First-principles data

| formula | space group | system | functional | remark | result | measured |
|---|---|---|---|---|---|---|
| lithium aluminum oxide LiAlO2 | P63mc | - | r²SCAN | - | formation energy ΔE_cp relative to the most competing phases 40 meV atom⁻¹ | - |
| thallium bismuth sulfide TlBiS2 | R-3m | - | GGA-PBEsol | - | G_VRH 24.78 GPa; modulus of elasticity (Hill average) 63.38 GPa; elastic constant C11 87.39 GPa; elastic constant C12 26.40 GPa; elastic constant C13 35.15 GPa | - |
| lanthanum telluride LaTe | P63/mmc | - | r²SCAN | doubtful | DOS within ~0.2 eV of E_F 0.707 states/eV per atom | - |
| BaNiO3 | Pnma | no spin | GGA-PBE | - | calculated density 5.88 g cm⁻³; energy of cohesion 4.90 eV per atom | - |
| wurtzite MgO | - | on the lattice of ZnO | DFT-LDA | - | m_e* 0.35 mₑ | - |
| KAuO2 | Cmcm | - | GGA-PBE | - | magnetic moment per atom 0.0 Bohr magnetons per atom | - |
| thallium calcium bismuth telluride TlCa2BiTe4 | Cmmm | - | r2SCAN+rVV10 | without LO-TO splitting | highest Γ-point phonon frequency 188 1/cm | - |
| NbMoCo6 | P-6m2 | - | GGA-PBEsol | - | lowest zone-centre optic mode frequency (negative when imaginary) 139.0 1/cm; phonon-induced electrical resistivity parallel to the basal plane at room temperature 16.74 μΩ cm; e-ph resistivity at room temperature (I ∥ c) 11.46 μΩ cm; e-ph coupling constant 0.214; electronic mean free path ℓ at room temperature 8.416 nm | - |
| zinc-blende AlP | F-43m | +0.8% biaxial strain in the (110) plane | GW (G0W0 from LDA) | - | calculated electronic band gap 2.3 eV | unstrained AlP (F-43m): band gap 2.45 eV (300 K, indirect absorption edge) |
| CaPbS2 | P4/mmm | - | GGA-PBE | - | G_VRH 32.31 GPa; modulus of elasticity (Hill average) 81.07 GPa; highest phonon frequency at q = 0 for the cell used in the calculation 185.2 1/cm; Poisson's ratio (Hill) 0.255; longitudinal wave velocity of the polycrystalline aggregate 4.383 km s⁻¹; isotropic aggregate V_S 2.515 km s⁻¹ | - |
| cubic diamond (C) | - | +1.6% uniaxial strain along [001] | r²SCAN | - | lowest zone-centre optic mode frequency (negative when imaginary) 1299 1/cm | - |
| Tl3OCl | P63/mmc | - | a calculation of effective masses (r2SCAN on HSE06's structure, without spin-orbit coupling) | - | direction-averaged hole mass 0.60 mₑ; DOS effective mass of electrons m_de 0.97 mₑ; effective electron mass m_n* in the direction of lowest mass 0.25 mₑ; largest principal value of the conduction-band effective mass tensor 1.75 mₑ; energy separation to the next conduction band at the CBM 0.43 eV; m*_DOS,h 1.56 mₑ | - |
| scandium molybdenum oxide Sc6MoO12 | R-3 | temperature: 300 | Boltzmann equation in PET-MAD, on a structure that the potential relaxed and DFT didn't | - | average phonon thermal conductivity at room temperature from Boltzmann transport with an ML potential 4.28 W m-1 K-1; lattice contribution to the thermal conductivity at room temperature, maximum over all directions (Boltzmann transport, machine-learnt potential) 5.87 W m-1 K-1; lattice thermal conductivity along the least conductive direction at room temperature (BTE, machine-learned potential) 3.48 W m-1 K-1; κ_L,max/κ_L,min at room temperature (MLIP, BTE) 1.69; MLIP-BTE average κ_lat at room temperature with no isotope scattering 4.28 W m-1 K-1; mean relative phonon linewidth at room temperature (BTE, machine-learning potential) 3.6 % | - |
| YbCl2 | Pnnm | - | r²SCAN | - | E_f -2.6 eV per atom | YbCl2 (Pbca): formation enthalpy -800 kJ/mol (298 K) |
| rock-salt HfC | Fm-3m | +1.5% shear strain between [001] and [110] | r²SCAN | - | lowest zone-centre optic mode frequency (negative when imaginary) 415.2 1/cm | - |
| HfZrO4 | R-3m | - | GGA-PBE | doubtful: it includes the strain energy of another functional's geometry | E_f -3.4 eV per atom | - |
| VNi8 | I4/mmm | - | GGA-PBE | - | E_f -0.1 eV per atom | - |
| TiTaOs2 | Cmmm | - | GGA-PBE | - | calculated density 16.31 g cm⁻³; formation energy ΔE_cp relative to the most competing phases -4 meV atom⁻¹; electronic DOS g(E_F) 0.44 per eV per atom | - |
| KFeTiO4 | Pc | - | r2SCAN+U | - | calculated density 2.68 g cm⁻³ | - |
| bismuth cobalt fluoride BiCoF6 | P-1 | - | r2SCAN+U | - | calculated density 5.41 g cm⁻³; formation energy ΔE_cp relative to the most competing phases 51 meV atom⁻¹ | - |
| Al2PBr | R-3m | at 0.5 GPa | GGA-PBE | - | atomic volume 21 Å³ per atom | - |
| tetragonal LaOCl | - | - | GGA-PBE | - | calculated density 5.29 g cm⁻³; formation energy ΔE_cp relative to the most competing phases -179 meV atom⁻¹; energy of cohesion 6.10 eV per atom | density 5.41 g/cm³ |
| AlCl3 | C2/m | - | r2SCAN+rVV10 | - | ε_s 5 | - |
| 2H-MoSSe | P63mc | +1% biaxial strain in the (0001) plane | GFN1-xTB (tight binding) | doubtful: it relaxed to a cell whose proportions differ from the given one's by over 8% | atomic volume 19 Å³ per atom | - |